Simulation summary

CaCuP (P63/mmc); HSE06 with spin–orbit coupling; thermoelectric power of the undoped crystal at room temperature with density-of-states scattering: 669 uV/K; thermoelectric power of the undoped crystal at 600 K with density-of-states scattering: 357 uV/K; thermoelectric power of the undoped crystal at 900 K with density-of-states scattering: 254 uV/K
Ga$_2$Ba$_2$SiO$_7$ (P2$_1$), valence-band holes; HSE06 with spin–orbit coupling (remark: The holes are so heavy that they may hop rather than move in bands, which the calculation assumes); thermoelectric power (TEP) at 600 K with doping of 1e+18 per cubic centimetre: 770 uV/K; thermoelectric power (TEP) at 600 K with doping of 1e+19 per cubic centimetre: 572 uV/K; thermoelectric power (TEP) at 600 K with doping of 1e+20 per cubic centimetre: 373 uV/K; thermoelectric power (TEP) at 600 K with doping of 1e+21 per cubic centimetre: 167 uV/K
MnVO$_5$P (P-1); r2SCAN+U; formation energy relative to the convex hull: 49 meV/atom; crystallographic density D$_x$: 3.91 g/cm^3
monoclinic lithium boronitride, for T = 300 K; r2SCAN meta-GGA; frequency at which the normalised accumulated lattice thermal conductivity for 100 nm crystallites reaches 50%: 98 cm-1; frequency at which the normalised accumulated lattice thermal conductivity for 100 nm crystallites reaches 90%: 308 cm-1
La6CoPt2 (P21/c); r2SCAN meta-GGA; E$_{coh}$ with spin-orbit coupling: 4.81 eV/atom
CdIr on an amorphous SiO$_2$ substrate; r2SCAN with HSE06 band edges (remark: a learned potential made the glass; doubtful); hole Schottky barrier: 5.52 eV
BaSi$_6$N$_8$ (Imm2), oxygen substitutional on nitrogen, Wyckoff position 4c at (0.22, 0, 0.54), growth conditions giving the defect its lowest formation energy; r2SCAN with HSE06 band edges; defect formation energy at mid-gap: -0.07 eV
BaSnP2 (I-42d); r2SCAN+rVV10; conduction-band density-of-states effective mass: 1.3 m_0; effective density of states at the conduction band edge at room temperature: 3.7e+19 cm⁻³; E$_{CB2}$ − E$_{CB1}$: 0.33 eV; effective mass of holes: 0.42 m_0; m*$_{DOS}$,h: 0.46 m_0; VB effective density of states at room temperature: 7.7e+18 cm⁻³
SrCa2Ag3 (P4/mmm); r2SCAN meta-GGA; width of the hyperbolic region: 0.00 eV; average interband ε₂ between 800 and 2500 nm: 5.4
Bi$_{16}$Te$_3$ (R-3m); r2SCAN+rVV10 (remark: metallic, and in good metals electrons carry most of the heat); B/G ratio: 1.96; speed of longitudinal sound waves: 2.56 km s⁻¹; S-wave velocity V$_S$: 1.41 km s⁻¹; average sound speed v$_{avg}$: 1.57 km s⁻¹; characteristic Debye temperature Θ: 143 K; κ$_{ph}$,min: 0.28 W/m·K
RbSc5Te8 (C2/m); r2SCAN+rVV10 and r2SCAN; vibrational frequency with the highest IR intensity: 170 cm-1; intensity of the strongest IR band: 1703 km/mol; total infrared absorption intensity: 6026 km/mol; highest polar longitudinal optical phonon frequency: 274 cm-1
Ga$_2$Ni$_4$LaSr$_2$ (C2/m); r2SCAN meta-GGA; mean Sr Bader volume: 20.0 Å3; mean La Bader volume: 24.4 Å3; mean Ni Bader volume: 19.7 Å3; mean Ga Bader volume: 20.9 Å3
amorphous Hf59Y27Al9La5 oxynitride with 12% N; r2SCAN with HSE06's shift (remark: a learned potential made the glass); computed Tauc gap: 4.272 eV; refractive index at 633 nm: 2.097
MoTe2 (Cmce), (001) surface, ending in Te over Mo, pattern: 1 of 2 that end so, from the bulk band edges; r2SCAN+rVV10; CBM depth below vacuum: 4.01 eV; vs experiment: MoTe2 (P63/mmc): surface electron affinity 4.14 eV (film, 5.6 nm, UPS valence edge combined with the Tauc gap)
Al$_6$ThY (P-6m2); r2SCAN meta-GGA; computed E$_g$: 0.00 eV
TiNiCo2 (P4/mmm), at 2.5 GPa; rMS-RPBEl; density of electronic states g(E) within roughly 0.2 eV on either side of the Fermi level: 0.557 states/eV per atom; mean Fermi speed: 3.022 10⁵ m/s; spin polarization near E$_F$: -82.83 %; largest atomic spin magnetic moment: 1.199 μB